Al5 Co2 Y1 (Immm) by r2SCAN → stiffness coefficient c44 39.5 GPa, stiffness coefficient c55 64.0 GPa, stiffness coefficient c66 80.4 GPa
Heusler VNi2Al by SevenNet-0 (machine-learned potential) → softest optical mode frequency at q = 0 (negative if unstable) 61.74 cm-1
Ir3 Pt1 (P4/mmm), point defect Pd_Pt, substitution level 1/8 by HSE06 → density of states N(E) averaged over approximately E_F ± 0.4 eV 0.833 states/eV per atom
Cl4 O1 Ru1 Tl1, point defect Te_Cl in a sheet, substitution level 1/16 by HSE06 → density of states N(E) averaged over approximately E_F ± 0.4 eV 0.216 states/eV per atom
Pd2 Si2 Tb1 (I4/mmm) by r2SCAN → average Tb Bader charge 1.67 e, average Pd Bader charge -0.83 e, average Si Bader charge -0.01 e
CoCuAl (F-43m) by LDA (remark: doubtful: it includes the strain energy of another functional's geometry) → formation energy from the elements 0.20 eV atom⁻¹
ScInCO (R-3m) by MACE-MPA-0 (machine-learned potential) (remark: without LO-TO splitting) → maximum zone-center phonon frequency (no LO-TO splitting) 545 cm-1
Au1 Bi2 Cs3 K2 (R-3m) by HSE06 → calculated E_g^dir 1.53 eV, calculated energy gap including spin-orbit interaction 0.63 eV, calculated minimum direct band gap with spin-orbit coupling 1.14 eV
Al1 Ca2 Cu4 Ge3 (P-4m2) by r2SCAN → PDOS(E_F) of calcium 3d orbitals per eV per atom of Ca 0.32, PDOS(E_F) of copper 3d orbitals per eV per atom of Cu 0.13, PDOS(E_F) of aluminum 3p orbitals per eV per atom of Al 0.34, PDOS(E_F) of germanium 4s orbitals per eV per atom of Ge 0.034, PDOS(E_F) of germanium 4p orbitals per eV per atom of Ge 0.51
O12 V5 (P2_1/c) by r2SCAN+U shifted to the HSE06 gap → long-wavelength index of refraction 2.30, high-frequency relative permittivity 5.31, index of refraction at 589 nm 2.62, zero-frequency electronic birefringence Δn(0) 0.077, birefringence at a wavelength of 589 nm 0.488, photon energy hν at the 1 per micron onset of direct absorption 2.00 eV
Na2MnGe2Se6 (I4/mcm) by r2SCAN+rVV10 → rms atomic displacement of sodium per Cartesian direction at 298 K 0.249 angstrom, rms atomic displacement of manganese per Cartesian direction at 298 K 0.150 angstrom, rms atomic displacement of germanium per Cartesian direction at 298 K 0.125 angstrom, rms atomic displacement of selenium per Cartesian direction at 298 K 0.141 angstrom
Ca1 F9 Fr3 Mn2 (P-3m1) by HSE06 → calculated bandgap energy 5.94 eV
Al2 Ga1 Hf3 Ni1 Ru2 (Amm2) by r2SCAN → number of electrons in occupied 4s states per Ga atom 1.1, mean energy of the filled gallium 4s states measured from the Fermi level -6.98 eV, number of electrons in occupied 4p states per Ga atom 2.4, mean energy of the filled gallium 4p states measured from the Fermi level -3.15 eV, number of electrons in occupied 3p states per Al atom 2.3, mean energy of the filled aluminum 3p states measured from the Fermi level -3.15 eV
Ag2 Al1 F5 (Cmcm) by r2SCAN → average Ag Bader charge 0.80 e, average Al Bader charge 2.64 e, average F Bader charge -0.85 e
Y3Ge5(011)/ZnSe(100) junction by r2SCAN+rVV10 (remark: this method failed a lab check: work of separation) → interface separation energy 1.25 J m-2
Cm (Fm-3m) by r2SCAN → CIE 1976 lightness 82, color coordinate a* 0.00
Cd2 Mg1 Se1 Te2 (Cm), pressure: 2 GPa by evGW0@PBEsol → calculated min. direct gap 2.061 eV
Mg1 Sn2 Y3 (P-31m) by r2SCAN → density ρ 5.17 g cm⁻³, E_hull (compound itself excluded from the hull) 184 meV/atom, cohesive energy per atom 4.00 eV atom⁻¹, DOS(E_F) 0.42 per eV per atom
carbon (Fd-3m), nearest-neighbor Al_C–H_i pair by HSE06 → binding energy E_b ((Al_C-H_i)^0 from Al_C^- + H_i^+, positive = bound) 2.57 eV, binding energy E_b ((Al_C-H_i)^- from Al_C^- + H_i^0, positive = bound) -0.30 eV, binding energy E_b ((Al_C-H_i)^2- from Al_C^- + H_i^-, positive = bound) -1.26 eV
C15H15F3N4O2 (P-1) by r2SCAN+rVV10 shifted to the HSE06 gap → photon energy hν at the 1 per micron onset of direct absorption 3.37 eV, calculated offset of the absorption onset above the band gap 0.02 eV, photon energy hν at the 10 per micron onset of direct absorption 3.38 eV, absorption coefficient at 589 nm from direct transitions 0.00 per μm, maximum theoretical PV efficiency for a 0.5-micrometer-thick absorber (direct absorption only) 1.9 %
C18H14FNO4 (P21) by r2SCAN+SOC → SOC-induced valence-band spin splitting 0.00 meV, spin-orbit-induced spin splitting in the conduction band 0.00 meV
boron monoselenide (Fmm2), atomically thin sheet, 3-layer stack by r2SCAN+D3(BJ) → cleavage energy E_cl 0.29 J m-2
Cu2 Mg11 O13 (C2/m) by r2SCAN → ratio of bulk modulus to shear modulus 1.38, longitudinal sound velocity v_L 8.77 km/s, transverse speed of sound 5.32 km/s, mean sound velocity v_m 5.88 km/s, T_Debye 831 K, minimum lattice thermal conductivity 2.4 W/(m K)
LaAu3Zn4 (P4/mmm) by r2SCAN → mean La Bader volume 22.4 Å³, mean Au Bader volume 25.4 Å³, mean Zn Bader volume 15.0 Å³
Au3 Si2 Y2 (C2/m) by r2SCAN → volume-normalized absorption cross section of a small nanosphere in water (400–700 nm) 13 μm²/μm³, volume-normalized absorption cross section of a small nanosphere in water (700–1350 nm) 4.1 μm²/μm³
chalcopyrite CuGaTe2 (I-42d) by r2SCAN, without spin-orbit coupling, averaged at 300 K, over all directions → avg. m_h* 0.44 m_e [experiment: CuGaTe2 (I-42d): hole mass = 0.65 m_e (powder, doped, 300 K, density-of-states mass from measured Seebeck and Hall data)]
Pt1 Rh2 Ru1 (I-4m2) by HSE06 → density of states N(E) averaged over approximately E_F ± 0.2 eV 0.899 states/eV per atom, mean carrier speed at the Fermi energy 5.669 10⁵ m/s
Au (Fm-3m) by vdW-DF3-opt2 → density of states N(E) averaged over approximately E_F ± 0.2 eV 0.285 states/eV per atom, mean carrier speed at the Fermi energy 13.46 10⁵ m/s
In5 Sb1 (P-62m) by r2SCAN → density of states at the Fermi level with spin-orbit coupling 0.53 per eV per atom
La7Ta3W4O30 (P-1) by r2SCAN → electron DOS effective mass 11 m_e, conduction-band effective DOS at 300 K 9.5e+20 cm^-3, splitting between the lowest and second-lowest conduction bands 0.00 eV, hole effective mass m_h* 7.3 m_e, hole density-of-states effective mass 9.5 m_e, hole effective density of states (Nv) at 300 K 7.4e+20 cm^-3
C4 Cs1 F9 O3 S1 (P2_1) by HSE06 → calculated E_g^dir 7.58 eV, calculated energy gap including spin-orbit interaction 7.58 eV
I6 K1 Na5 (C2/m) by r2SCAN+rVV10 → average K Bader charge 0.81 e, average Na Bader charge 0.87 e, average I Bader charge -0.86 e